Table 4. Electron affinity of some elements
Element	EA (eV)
Ga	0.30
Ge	1.23
As	0.80
Se	2.02